Calculations on CuZnPtO4 in Imma with DFT-HSE06 yield a computed band gap of 2.9 eV.
With evGW0, we obtain for SrTiN2 in P4/nmm a computed band gap of 2.3 eV. Measurements on it find a band gap of 1.63 eV (polycrystal, optical absorption edge).
With DFT-PBEsol, we obtain for AgBiF4 in Pmn21 a computed band gap of 2.1 eV.
Calculations on NbPt2Cu in P4/mmm with PBEsol+SOC yield a computed band gap of 0.0 eV.
Calculations on BaZrGeO5 in C2/c with DFT-HSE06 yield a computed band gap of 5.3 eV.
Calculations on AlPd2 in I4/mmm (in the AlAu2 lattice) with DFT-HSE06 yield a computed band gap of 0.0 eV.
Calculations on C16H16BLiO20 in I-4 with r2SCAN+rVV10 yield a computed band gap of 4.1 eV.
Calculations on ZnSnBi2 in R3m with DFT-HSE06 yield a computed band gap of 0.0 eV.
Calculations on the (110) surface plane of IrRhAl2 in Fm-3m (6.3 Å thick) with r2SCAN+SOC yield a computed band gap of 0.0 eV.
Calculations on BaIrSn in C2/m with DFT-r2SCAN yield a computed band gap of 0.0 eV.
With DFT-HSE06, we obtain for BaBe3O4 in P-62c a computed band gap of 5.9 eV.
Calculations on BN in F-43m with DFT (LDA) yield a computed band gap of 4.4 eV. In the lab, it shows a band gap of 6.5 eV (cubic, 300 K).